Measured properties

Measurements on NaB15 (Imma, Z = 4, diffraction) yield a cell volume V of 506.7 Å³.